DFT results

Q: What does r²SCAN+rVV10 give for In<sub>3</sub>Pd<sub>2</sub> (P-3m1)?
A: The spin polarization of the current (negative for minority spin) is 0.0 %, the root mean square Fermi velocity is 9.86 10⁵ m/s, the ω<sub>p</sub>,min over all directions is 4.82 eV, the ρλ product is 14.8 10⁻¹⁶ Ω m², the ρλ along the best axis is 13.1 10⁻¹⁶ Ω m² and the ρλ figure of merit along the least favorable axis is 19.6 10⁻¹⁶ Ω m².

Task: estimate the LDA result for cubic diamond (C) (biaxially strained by +2% in the (001) plane, cell otherwise fixed).
Answer: hole effective mass (harmonic mean over directions) 0.335 mₑ, strain energy E<sub>s</sub> 16.12 meV per atom and average in-plane stress (σ<sub>xx</sub> + σ<sub>yy</sub>)/2 (tensile > 0) 23.06 GPa
When unstrained C (diamond, Fd-3m) is measured, the hole mass is 1.1 m_e (300 K).

Q: What does PBEsol give for hcp Hf (P6<sub>3</sub>/mmc) (under 1.5 GPa)?
A: The atomic volume is 21 Å3/atom.
Experiment gives Hf (P63/mmc) at ambient pressure a volume of 22.38 Å³/atom (diffraction).

Q: What does PBEsol+DMFT at 600 K give for FrFeSn2O6 (P-1) (double counting: following, kelvin: 600)?
A: The percentage of magnetic-ion-derived states at the poorer edge of the DMFT gap E<sub>g</sub>, reported as 0 if E<sub>g</sub> is zero or set by a wide band is 1 %.

Q: What does isotropic Eliashberg theory in PBEsol give for AlCaSi (P6<sub>3</sub>/mmc)?
A: The isotropic Migdal–Eliashberg critical temperature is 3.5 K.
Experimentally, AlCaSi (phase not stated) has a superconducting temperature of 7.8 K.

Q: What does PBEsol give for LuOs2Si2 (I4/mmm)?
A: The mass density is 12.65 g/cm3 and the N(E<sub>F</sub>) is 0.54 per eV per atom.

Q: What does PBE give for Ni<sub>7</sub>Mo (Fm-3m)?
A: The mass density is 9.18 g/cm3, the energy relative to competing phases is 87 meV per atom, the cohesive energy is 4.92 eV/atom and the N(E<sub>F</sub>) is 1.26 per eV per atom.

Task: estimate the r2SCAN result for a N<sub>O</sub> center in Cd<sub>2</sub>K<sub>2</sub>O<sub>3</sub> (P2<sub>1</sub>/c).
Answer: Huang-Rhys factor of the defect 9.3

Q: What does r²SCAN+rVV10 give for PtBa<sub>2</sub> (R-3m)?
A: The planar-surface α<sub>s</sub> is 56 %, the −Re(ε)/Im(ε) at a wavelength of 1064 nm is 0.22, the power reflection coefficient at 1064 nm is 54 %, the light transmittance τ<sub>v</sub> of a layer of thickness 10 nm under daylight illumination is 54 %, the ΔR between polarizations at 1064 nm is 6 points and the ω<sub>p</sub>,mid/ω<sub>p</sub>,max (principal values) is 0.98.

Task: estimate the r²SCAN+rVV10 result for TlHg<sub>2</sub>CsAs<sub>2</sub> (P-3m1).
Answer: magnetization M 0.0 μB per atom

Q: What does r2SCAN give for Tl<sub>2</sub>Na (I4/mmm)?
A: The mass density is 8.55 g/cm3, the energy relative to competing phases is -11 meV per atom, the cohesive energy is 1.88 eV/atom and the N(E<sub>F</sub>) is 0.34 per eV per atom.

Q: What does WC give for CsCl-type RuZr?
A: The near-Fermi-level density of states (DOS, window half-width ≈ 0.2 eV) is 0.301 states/eV per atom.

Q: What does HSE06@PBE give for the (10-10) surface plane of Ga<sub>2</sub>AlIn<sub>3</sub>N<sub>6</sub> (P31m) (10.1 Å slab)?
A: The computed direct gap E<sub>g</sub>,dir is 1.717 eV.

Q: What does PET-OMAD-S (machine-learned potential) give for WVC (Pmn2<sub>1</sub>)?
A: The lowest zone-center optical phonon frequency (negative if imaginary) is 122.6 1/cm.

Q: What does HSE03 give for delafossite ScCuO<sub>2</sub> (R-3m)?
A: The computed E<sub>g</sub> is 3.4 eV.
When it is measured, the optical gap is 3.88 eV (3-layer polytype, powder, UV-vis absorption spectra).

Task: estimate the PBE result for Al<sub>8</sub>Ni<sub>4</sub>Er (I4/mmm).
Answer: enthalpy of formation -0.6 eV/atom